Computed values

monoclinic BaIn4As2 (C2/m) by PET-OMat-S (machine-learned potential) => formation energy -0.27 eV/atom
rhombohedral PaHICl (R3m) by r2SCAN+rVV10 => volume 24.0 Å³/atom
AgCd2AlSe4 (I-42m) by PET-MAD-S 1.6+D3(BJ) (machine-learned potential) (remark: without LO-TO splitting) => highest zone-center phonon 350 cm-1
monoclinic ordered HgAs0.5P1.5 (Pc), temperature: 600, bands: hse06, carriers: holes, doping: 19 by perturbation theory (r2SCAN) => electronic permittivity, as AMSET was given it 12.3
Ta3RuRh2 (Imma) by DFT (r2SCAN) => states at Fermi level with spin-orbit coupling 0.85 per eV per atom, cohesive energy with spin-orbit coupling 6.96 eV/atom
orthorhombic Mn4BeAlB4 (Pmmm), double counting: fixed, bands: pbesol, kelvin: 600 by PBEsol+DMFT at 600 K with a fixed double counting => magnetic ions' share of the states at the poorer edge of the gap by DMFT, taken as 0 if there is no gap or a wide band sets it 0.00 %
SiO2(100) [I-42d] on a LaOF(100) substrate by r2SCAN+rVV10 => shortest distance across 1.61 Å
trigonal YTiSbO6 (P-31c) by DFT (r2SCAN) => highest polar longitudinal frequency 731 cm-1
Cs3Gd2Cl9 (P-3m1) by r2SCAN+rVV10 => formation energy -2.58 eV/atom
Ca2Cu4AgGa3 (P-4m2) by DFT (r2SCAN) => mean Bader basin volume (Ca) 14.0 Å³, mean Bader basin volume (Cu) 17.7 Å³, mean Bader basin volume (Ag) 21.4 Å³, mean Bader basin volume (Ga) 19.4 Å³
chalcopyrite CuInS2 (I-42d), at 4.5 GPa by DFT-PBEsol (remark: without LO-TO splitting) => highest zone-center phonon 347 cm-1 [experiment: CuInS2 (I-42d) at ambient pressure: highest zone-centre phonon 328 cm⁻¹ (infrared spectroscopy)]
GaP(110) on a ZnSiAs2(110) substrate by r2SCAN+rVV10 => work of separation 1.93 J/m², shortest distance across 2.28 Å, interface dipole 0.03 eV
monoclinic Sc2ZrNbN4 (P2/m) by DFT (r2SCAN) (remark: metallic, and in good metals electrons carry most of the heat) => bulk over shear modulus 1.49, longitudinal sound speed 8.88 km/s, transverse sound speed 5.29 km/s, mean sound speed 5.85 km/s, Debye temperature 777 K, minimum lattice thermal conductivity 2.2 W/(m K)
Be2GeSiN4 (I-4) by AFQMC on cohesion (against r2SCAN) => correction by AFQMC to the cohesive energy 0.01 eV per atom
orthorhombic ordered Sc0.625Ga0.375N (Cmmm) by DFT-PBEsol => calculated band gap 0.66 eV
YAgSe2 (P-421m) by rSCAN (remark: doubtful: it includes the strain energy of another functional's geometry) => formation energy -1.44 eV/atom